DFT results

Compound	Symmetry	Case	Theory	Remark	Result	measured
magnesium metagermanate	C2/m, monoclinic	-	LDA	doubtful	hole mass (harmonic mean over directions) 7.090 m_e	-
Li2HfS3	C2/m, monoclinic	-	PBE	-	energy of formation -1.53 eV/atom	-
MgPtCuIn	F-43m, cubic	-	r2SCAN	-	density 10.18 g/cm³; energy above competing phases 56 meV/atom; cohesive energy 3.88 eV/atom; states at Fermi level 0.28 per eV per atom	-
HfTiAl	P6_3/mmc, hexagonal	-	r2SCAN	-	energy above competing phases 20 meV/atom	-
LiCd2FeTe4	Pm, monoclinic	-	r2SCAN+rVV10	-	volume 31.5 Å³/atom	-
NpRhIn5	P4/mmm, tetragonal	-	r2SCAN	-	calculated band gap 0.00 eV	-
LiPd5Zn4	P4/mmm, tetragonal	-	r2SCAN	-	density 9.68 g/cm³; energy above competing phases 23 meV/atom; cohesive energy 3.37 eV/atom; states at Fermi level 0.22 per eV per atom	-
GeAsH	P3m1, trigonal	-	HSE06+D3	-	calculated band gap 1.94 eV	-
ordered Mg0.75Zn0.25O	Pm-3m, cubic	-3% biaxial strain in the (001) plane, other dimensions held	PBE0@PBE	-	calculated band gap 5.27 eV	-
AlBN2	R3m, rhombohedral	-	MS2	-	mean electron mass 0.41 m_e	-
ordered ZnS0.5Se0.5	P-4m2, tetragonal	+4.5% biaxial strain in the (001) plane	PBEsol	-	shear modulus (Hill average) 30.08 GPa; Young's modulus (Hill average) 77.68 GPa; elastic constant C11 110.0 GPa; elastic constant C12 31.09 GPa; elastic constant C13 51.68 GPa	-
zirconia	P4_2/nmc, tetragonal	+1% uniaxial strain along [110]	PBEsol	-	mean electron mass 0.75 m_e	-
fcc iridium	Fm-3m, cubic	-	PBE	-	volume 14.5 Å³/atom	volume = 14.15 Å³/atom (diffraction)
Mg2HgS2Se	Cm, monoclinic	-	r2SCAN	-	shear modulus (Hill average) 17.82 GPa; Young's modulus (Hill average) 48.31 GPa; Poisson's ratio (Hill average) 0.355; longitudinal speed of sound in a polycrystal 4.262 km/s; transverse speed of sound in a polycrystal 2.020 km/s	-
RbAsTe2	R-3m, rhombohedral	-	HSE06	-	calculated least direct gap 1.51 eV	-
orthorhombic dicalcium germanide	-	-	r2SCAN	-	density 3.05 g/cm³; energy above competing phases -74 meV/atom; cohesive energy 3.41 eV/atom	-
UHfN2	I4_1/amd, tetragonal	-	r2SCAN	-	volume 13.1 Å³/atom	-
Ca2CuO2Cl2	I4/mmm	-	r2SCAN	-	energy of formation -2.34 eV/atom	-
K2LiYBi2	P-4m2, tetragonal	-	r2SCAN+rVV10	-	energy of formation -0.77 eV/atom	-
Cs2KTlF6	Fm-3m, cubic	-	HSE06	-	calculated least direct gap 6.07 eV	-
CsInO2	I-42d, tetragonal	-	r2SCAN, of the electrons alone, at long wavelengths	-	refractive index 1.879; birefringence 0.043	-
Li4ZnP2	R3m, rhombohedral	-	DD-RSH-CAM with spin-orbit coupling	-	calculated excess of the least direct gap over the band gap by DD-RSH-CAM 0.14 eV	-
RbGaMo2O8	P-3, trigonal	-	r2SCAN	-	volume 16.6 Å³/atom	-
Y2PdAu	Fm-3m, cubic	-	PBE	-	density 8.83 g/cm³; energy above competing phases 40 meV/atom; cohesive energy 4.65 eV/atom; states at Fermi level 0.74 per eV per atom	-